Reported measurements

Experiment gives CeSiRu (P4/nmm, 6 atoms per cell, diffraction) a unit cell volume of 121.4 Å³.
Experiments find that NbN (Fm-3m, 8 atoms per cell, diffraction) has a unit cell volume of 83.74 Å³.
Experiments find that Ni2MnSn (L2_1 Heusler, Fm-3m, Z = 4) has a unit cell volume of 221.4 Å³.
Experiment gives CeNi2 (C15 Cu2Mg type, Fd-3m, Z = 8) a unit cell volume of 373.6 Å³.
Experiments find that Ce2TeO2 (I4/mmm, Z = 2, diffraction) has a unit cell volume of 215.7 Å³.
Experiments find that PrNiO3 (rhombohedral perovskite, R-3c, hexagonal axes, 30 atoms per cell, 773 K, powder diffraction) has a unit cell volume of 338.1 Å³.
Experiments find that PbWO4 (I41/a, Z = 4, 290 K, diffraction) has a unit cell volume of 359.8 Å³.
Experiments find that NiO (trigonally distorted rock salt, R-3m, hexagonal axes, 6 atoms per cell, hexagonal setting, powder X-ray diffraction) has a unit cell volume of 54.69 Å³.
Experiments find that TmCd (Pm-3m, 2 atoms per cell, diffraction) has a unit cell volume of 48.43 Å³.
Experiment gives KV2I3O13 (Ima2, Z = 4, 293 K, diffraction) a unit cell volume of 1163 Å³.
Experiment gives H6CN2O2 (Ibam, 88 atoms per cell, diffraction) a unit cell volume of 691.9 Å³.
Experiment gives Hg2SiTe4 (I-4, Z = 2, 293 K, powder X-ray diffraction) a unit cell volume of 439.2 Å³.
Experiment gives GeP2H16C6Cl2 (C2/c, Z = 4, 120 K, diffraction) a unit cell volume of 1163 Å³.
Experiment gives TmRh4B4 (CeCo4B4 type, P42/nmc, Z = 2) a unit cell volume of 205.7 Å³.
Experiment gives Ba8Re2W3O24 (R-3m, hexagonal axes, Z = 3, diffraction) a unit cell volume of 1625 Å³.
Experiments find that MgCd3 (P63/mmc, 8 atoms per cell, diffraction) has a unit cell volume of 169.8 Å³.